Q: What does r²SCAN give for Pb₃ZrTiRuO₉ (space group No. 38) ((100) plane strained biaxially by +2.4%)?
A: The lattice constant a is 3.958 Å, the lattice constant b is 5.824 Å, the lattice constant c is 17.68 Å, the density is 8.195 g/cm³, the mean distance to the nearest neighbour is 2.047 Å and the shortest distance from Zr to its first shell of neighbours is 2.023 Å.

Q: What does HSE06 give for K₂P₃ (space group No. 69)?
A: The lattice constant a is 8.665 Å, the lattice constant b is 9.394 Å and the lattice constant c is 14.38 Å.
As measured, it has a = 8.551, b = 9.29, c = 14.148 Å (single crystal, 100 K, single-crystal X-ray diffraction, on the paper's own axes).

Task: estimate the r²SCAN result for L10 FePt.
Answer: lattice constant a 2.740 Å and lattice constant c 3.722 Å
In experiments on it, a = 2.722, c = 3.7 Å (diffraction).

Task: estimate the HSE06 result for Ca₄GeTe₂S₃ (space group No. 5) (-1.6% axial strain in the [100] direction).
Answer: lattice constant a 13.04 Å, lattice constant b 6.072 Å, lattice constant c 9.300 Å, density 3.663 g/cm³, mean distance to the nearest neighbour 2.761 Å and shortest distance from S to its first shell of neighbours 2.400 Å